Within HSE, HgTe (space group P3221) is found to have a computed max. energy gap near E_F of 1.322 eV and a computed HOMO-LUMO gap of 1.322 eV. Experiment gives HgTe (F-43m) a band gap of 0 eV (a semimetal, at an unstated temperature).
triclinic CrPSe4 (space group P-1, #2) was studied in HSE06+SOC, where its computed max. energy gap near E_F equals 1.371 eV, its computed HOMO-LUMO gap equals 1.371 eV, its maximum spin magnetic moment on a single atom equals 3.191 Bohr magnetons and its max. abs. orbital moment on a single atom equals 0.018 Bohr magnetons.
Within HSE, a neutral fluorine vacancy defect (Vac_F) in trigonal Ag6Mo2O7F3Cl (space group P3m1, #156) (simulation box of 38 atoms) is found to have a computed max. energy gap near E_F of 2.556 eV and a computed HOMO-LUMO gap of 0.000 eV.
Within HSE06+D3(BJ), triclinic Sb2SeTe2 (space group P-1, #2) is found to have a computed max. energy gap near E_F of 0.505 eV and a computed HOMO-LUMO gap of 0.505 eV. As measured, Sb2SeTe2 (alloy, R-3m) has a band gap of 0.24 eV (300 K, infrared transmission).
The neutral oxygen self-interstitial (O_i) in monoclinic BaSrGeO4 (space group P2_1/m, #11) (simulation box of 28 atoms) was studied in HSEsol, where its computed max. energy gap near E_F equals 4.975 eV and its computed HOMO-LUMO gap equals 4.975 eV.
Bi substituting for Si in Ba3SiO5 (space group P-43m) (1 in 4) was studied in DD-r²SCANH (remark: doubtful), where its computed max. energy gap near E_F equals 3.125 eV.
Within HSE, a neutral selenium vacancy defect (Vac_Se) in trigonal Pb6S3Se2Te (space group P-3m1, #164) (simulation box of 36 atoms) is found to have a computed max. energy gap near E_F of 0.782 eV and a computed HOMO-LUMO gap of 0.782 eV.
Within MS-PBEl, a silicon substitutional on boron (Si_B) in rhombohedral MnB2GeO6 (space group R-3, #148) (1 in every 8 substituted) is found to have a computed max. energy gap near E_F of 1.082 eV and a computed HOMO-LUMO gap of 0.603 eV.
Within HSE, SrH4O2I2 (space group C2/m) is found to have a computed max. energy gap near E_F of 5.266 eV and a computed HOMO-LUMO gap of 5.266 eV.
trigonal cesium lead indium chloride (CsPbInCl6) (space group P312, #149) was studied in TM, where its computed max. energy gap near E_F equals 3.676 eV and its computed HOMO-LUMO gap equals 3.676 eV.
Within r²SCAN+D3(BJ)-ATM, Ta substituting for Mg in MgLa2GeO6 (space group R-3) (1 in 4) is found to have a computed max. energy gap near E_F of 3.317 eV and a computed HOMO-LUMO gap of 0.864 eV.
A mercury substitutional on cadmium (Hg_Cd) (site 5 of 6) in monoclinic Cd6SSe2Te3 (space group Cm, #8) (1 in every 18 substituted) was studied in r²SCAN, where its computed max. energy gap near E_F equals 0.648 eV and its computed HOMO-LUMO gap equals 0.648 eV.